Simulation summary

| compound | space group | case | theory | remark | result | lab value |
|---|---|---|---|---|---|---|
| ScGe/3C-SiC (001) Schottky contact | - | - | r²SCAN with HSE06 band edges | this method failed its lab check | n-type SBH 0.39 eV; p-type SBH 1.83 eV | - |
| Sc4Rh2PtAu | R-3m | - | r2SCAN | - | bulk modulus B 139 GPa | - |
| CuAu (101)/TaN (10−11) (ε-TaN type) interface | - | - | r²SCAN+rVV10 | - | ideal work of separation 2.71 J/m2; effective work of adhesion min(W_sep, 2γ_metal) 2.71 J/m2; film–substrate separation 1.65 Å | - |
| CaLa2B10O19 | C2, monoclinic | - | r2SCAN | - | elastic constant C11 217 GPa; elastic constant C12 67.1 GPa; elastic constant C13 70.5 GPa; elastic constant C22 253 GPa; elastic constant C23 53.5 GPa; elastic constant C33 230 GPa | - |
| Rb2SiF6 | Fm-3m, cubic | - | r2SCAN | - | band gap pressure coefficient 240 meV/GPa; theoretical bandgap volume deformation potential αV -5.31 eV; theoretical aV (lowest direct gap) -5.31 eV; bulk modulus of elasticity 22.1 GPa | - |
| MnFe2Zn6 | C2/m, monoclinic | - | r2SCAN | - | formation energy from the elements 0.00 eV per atom | - |
| MgIr7 | Fm-3m, cubic | - | r2SCAN | - | density of states at the Fermi level 0.73 per eV per atom | - |
| CaWO4 | I41/a | +2.25% shear strain between [110] and [001] | PET-MAD-S 1.6 (machine-learned potential) | without LO-TO splitting | highest Γ-point phonon frequency 934 cm⁻¹ | unstrained CaWO4 (I41/a): highest zone-centre phonon = 911 cm⁻¹ (room-temperature Raman scattering) |